First-principles data

Calculations on tripotassium sodium disulfate [#164] with DFT (r2SCAN) yield a volume per atom of 14.4 Å³/atom. As measured, K3Na(SO4)2 (P-3m1) has a volume of 14.59 Å³/atom (diffraction). Calculations on (SiO2)0.734(Y2O3)0.196(Al2O3)0.07 glass with hybrid DFT (HSE06) (remark: a learned potential made the glass) yield a calculated gap with tail states of 5.688 eV. With DFT (r2SCAN), we obtain for the (310) surface of RbAg3Al2 [Cmcm] an E_surf of 0.70 J/m2. Calculations on GaW2 [#63] with DFT (r2SCAN) yield a volume per atom of 16.5 Å³/atom. With r²SCAN + SOC, we obtain for electrons in the conduction band of hilgardite-1A (Ca2B5O9Cl·H2O) a Seebeck coefficient S at T = 300 K and doping concentration 1e+18 cm⁻³ of -425 μV K⁻¹, a Seebeck coefficient S at T = 300 K and doping concentration 1e+19 cm⁻³ of -233 μV K⁻¹ and a Seebeck coefficient S at T = 300 K and doping concentration 1e+20 cm⁻³ of -80 μV K⁻¹. Calculations on SnGeSe2 [#31] with r²SCAN+rVV10 yield a m_dh* of 0.65 m_e, a N_v at 300 K of 1.3e+19 cm^-3 and an E(VB) − E(VB−1) of 0.34 eV. With DFT (r2SCAN), we obtain for AuPtCaSr [#38] a rigidity modulus of 24.8 GPa, a Young's modulus E of 64.7 GPa, a negative ratio of transverse to axial strain of 0.31, a mass per unit volume of 8.34 g/cm³, a bulk modulus of 54.6 GPa and an A^U of 0.38. Calculations on Hf3PtAl3Ge2 [P-62m] with DFT (r2SCAN) yield a density of states at the Fermi energy of 0.56 per eV per atom. With DFT (r2SCAN), we obtain for stannite-type copper cobalt tin sulfide a u_rms,∥c(Cu, 298 K) of 0.121 Å, a root-mean-square displacement of copper perpendicular to the c axis at 298 K of 0.119 Å, a u_rms,∥c(Co, 298 K) of 0.095 Å, a root-mean-square displacement of cobalt perpendicular to the c axis at 298 K of 0.096 Å, a u_rms,∥c(Sn, 298 K) of 0.092 Å and a root-mean-square displacement of tin perpendicular to the c axis at 298 K of 0.091 Å. Calculations on Rh2Ca2Ge [#43] with DFT (r2SCAN) yield a Re(ε) at 633 nm of -0.17 and an imaginary permittivity ε″ at 633 nm of 14. Calculations on the Na0.5K0.5TaO3/Sr0.5Pb0.5Zr0.5Ti0.5O3 heterojunction, (001) orientation, at the in-plane lattice constant of PbTiO3 with a dielectric-dependent hybrid + SOC (remark: this method failed a lab check: barrier for electrons) yield a conduction-band offset (Sr0.5Pb0.5Zr0.5Ti0.5O3 minus Na0.5K0.5TaO3) of 0.550 eV. Calculations on Ti4Bi8O21 [#5] with DFT (r2SCAN) yield an E(VB) − E(VB−1) of 0.00 eV. With DFT-PBEsol, we obtain for ScPdCuNi3 [R3m] a volume per atom of 12.6 Å³/atom. With DFT (r2SCAN), we obtain for AgCaAsS3 [#198] an E_f of -0.93 eV atom⁻¹. With rev-vdW-DF2, we obtain for WMo2Te6 [P-6m2] an E_f of -0.18 eV atom⁻¹. With DFT (r2SCAN), we obtain for CuPd6Te [#12] a bulk modulus of 160 GPa. With DFT (r2SCAN), we obtain for Ag2Ir3Te9 [Cmcm] a mass per unit volume of 8.87 g/cm³, an energy relative to the most stable decomposition products of 172 meV atom⁻¹, a cohesion energy of 3.49 eV atom⁻¹ and a DOS at E_F of 0.50 per eV per atom. With DFT (r2SCAN), we obtain for the (010) surface of Ba2Zn2Al [C2/m] (4.9 Å film) an E_vac − E_F of 2.16 eV. Calculations on ZnIr2Nb [#139] with DFT (r2SCAN) yield a magnetic moment of 0.00 μB/atom. Calculations on Lu5Ge4 [#64] with DFT (r2SCAN) yield a bulk modulus of 81 GPa. With r²SCAN with HSE06 band edges, we obtain for CrTa on amorphous ZrO2 (remark: a learned potential made the glass; doubtful) a p-type barrier height of 3.94 eV. Calculations on Ca4MnNb3N8 [R-3m] with hybrid DFT (HSE06) yield a calculated electronic band gap of 0.00 eV. With DFT (r2SCAN), we obtain for Ni9VTi2 [#123] a mean Bader charge on titanium atoms of 1.46 e, a mean Bader charge on vanadium atoms of 1.14 e and a mean Bader charge on nickel atoms of -0.45 e. Calculations on tungsten trioxide [#113] with DFT (r2SCAN) yield a r2SCAN gap without SOC of 2.46 eV. Measurements on WO3 (P21/c) find a band gap of 2.72 eV. With hybrid DFT (HSE06), we obtain for NiMgP2O7 [#5] a calculated smallest direct band-gap energy E_g,dir of 5.71 eV. With hybrid DFT (HSE06), we obtain for AlIn19Sb4As16 [#1] a mass per unit volume of 5.51 g/cm³ and an energy relative to the most stable decomposition products of 19 meV atom⁻¹. With r²SCAN+rVV10, we obtain for In2HgIBr [#12] an E_f of -0.41 eV atom⁻¹. With DFT (r2SCAN), we obtain for Mg2VNi9 [P4/mmm] a Re(ε) at 633 nm of -15 and an imaginary permittivity ε″ at 633 nm of 32. With DFT-PBEsol, we obtain for InGa3Al2N6 [R3] a bulk modulus of 182 GPa. With DFT (r2SCAN), we obtain for SnRhSr [#12] a minimum Rh–Sn interatomic distance of 2.61 Å and a minimum Sr–Rh interatomic distance of 2.91 Å. With r²SCAN+rVV10, we obtain for tantalum carbide [#194] a hyperbolic bandwidth of 0.00 eV, a CIELAB chroma of 16, a L* colour parameter of 82, a CIE a* of -1, a b* (yellowness/blueness) of 15 and a minimum plasma energy over polarizations of 3.13 eV. Calculations on YSc2Ag [Immm] with DFT (r2SCAN) yield an Y 4d partial density of states at the Fermi level per eV per Y atom of 1.39, a Sc 3d partial density of states at the Fermi level per eV per Sc atom of 1.49 and an Ag 4d partial density of states at the Fermi level per eV per Ag atom of 0.11.